Computed values

VTi in #221, double counting: fixed, bands: pbesol, kelvin: 600 / PBEsol+DMFT at 600 K with a fixed double counting, paramagnetic / band gap of the paramagnetic state from DMFT: 0.0 eV / ratio of the DMFT effective mass to the band mass: 1.61 / DMFT electronic specific heat coefficient per formula unit: 18.4 mJ/(mol K²) / largest long-time local moment (z component, paramagnetic DMFT): 0.96 μ_B / largest instantaneous local magnetic moment along one axis from DMFT: 2.15 μ_B; vs expt.: Ti0.5V0.5 (alloy, bcc, Im-3m): Sommerfeld coefficient 10.5 mJ/(mol K²)
211 MAX phase AlV2C / r²SCAN+DMFT at 600 K with a fixed double counting, paramagnetic / band gap of the paramagnetic state from DMFT: 0.0 eV / ratio of the DMFT effective mass to the band mass: 1.20 / DMFT electronic specific heat coefficient per formula unit: 7.0 mJ/(mol K²) / largest instantaneous local magnetic moment along one axis from DMFT: 1.77 μ_B / largest long-time local moment (z component, paramagnetic DMFT): 0.10 μ_B; vs expt.: band gap 0 eV (MAX phase, a metal, no gap), Sommerfeld coefficient 9.08 mJ/(mol K²) (MAX phase, low-temperature heat capacity)
Mo2C in #60 / PBEsol+DMFT at 600 K with a fixed double counting, paramagnetic / band gap of the paramagnetic state from DMFT: 0.0 eV / ratio of the DMFT effective mass to the band mass: 1.12 / DMFT electronic specific heat coefficient per formula unit: 4.2 mJ/(mol K²) / largest instantaneous local magnetic moment along one axis from DMFT: 1.75 μ_B / largest long-time local moment (z component, paramagnetic DMFT): 0.06 μ_B; vs expt.: band gap 0 eV (a metal, no gap), Sommerfeld coefficient 5.61 mJ/(mol K²) (at a low temperature, from the heat capacity, on a polycrystal)
2H-NbSe2 in P63/mmc / r²SCAN+DMFT at 600 K with a fixed double counting, paramagnetic / band gap of the paramagnetic state from DMFT: 0.0 eV / ratio of the DMFT effective mass to the band mass: 1.21 / DMFT electronic specific heat coefficient per formula unit: 8.4 mJ/(mol K²) / largest instantaneous local magnetic moment along one axis from DMFT: 1.68 μ_B / largest long-time local moment (z component, paramagnetic DMFT): 0.30 μ_B; vs expt.: band gap 0 eV (2H, a metal, no gap), Sommerfeld coefficient 18.51 mJ/(mol K²) (2H)
Fe4NaSb12 in #146 / PBEsol+DMFT at 600 K with a fixed double counting, paramagnetic / band gap of the paramagnetic state from DMFT: 0.0 eV / ratio of the DMFT effective mass to the band mass: 2.46 / DMFT electronic specific heat coefficient per formula unit: 116.8 mJ/(mol K²) / largest instantaneous local magnetic moment along one axis from DMFT: 2.24 μ_B / largest long-time local moment (z component, paramagnetic DMFT): 1.63 μ_B; vs expt.: Fe4NaSb12 (Im-3): band gap 0 eV (a metal, no gap), Sommerfeld coefficient 145 mJ/(mol K²) (below 14 K, from the heat capacity, on a polycrystal)
B20 MnSi, double counting: fixed, bands: pbesol, kelvin: 600 / PBEsol+DMFT at 600 K with a fixed double counting, paramagnetic / band gap of the paramagnetic state from DMFT: 0.0 eV / ratio of the DMFT effective mass to the band mass: 1.80 / DMFT electronic specific heat coefficient per formula unit: 10.9 mJ/(mol K²) / largest long-time local moment (z component, paramagnetic DMFT): 0.70 μ_B / largest instantaneous local magnetic moment along one axis from DMFT: 1.95 μ_B; vs expt.: MnSi (B20, P213): Sommerfeld coefficient 36 mJ/(mol K²) (helical magnetic state); MnSi (P213): band gap 0 eV (a metal, no gap)
C15b Ni4MgLa / PBEsol+DMFT at 600 K with a fixed double counting, paramagnetic / band gap of the paramagnetic state from DMFT: 0.0 eV / ratio of the DMFT effective mass to the band mass: 1.53 / DMFT electronic specific heat coefficient per formula unit: 17.3 mJ/(mol K²) / largest instantaneous local magnetic moment along one axis from DMFT: 1.00 μ_B / largest long-time local moment (z component, paramagnetic DMFT): 0.12 μ_B; vs expt.: band gap 0 eV (a metal, no gap), Sommerfeld coefficient 19.02 mJ/(mol K²) (with a slight excess of Mg, by thermal relaxation calorimetry, on a single crystal)
K2NiF4-type RuSr2O4, double counting: following, bands: pbesol, kelvin: 300 / PBEsol+DMFT at 300 K, paramagnetic / band gap of the paramagnetic state from DMFT: 0.0 eV / ratio of the DMFT effective mass to the band mass: 2.46 / DMFT electronic specific heat coefficient per formula unit: 23.9 mJ/(mol K²) / largest long-time local moment (z component, paramagnetic DMFT): 0.78 μ_B / largest instantaneous local magnetic moment along one axis from DMFT: 1.767 μ_B; vs expt.: Sommerfeld coefficient 38.01 mJ/(mol K²) (normal state)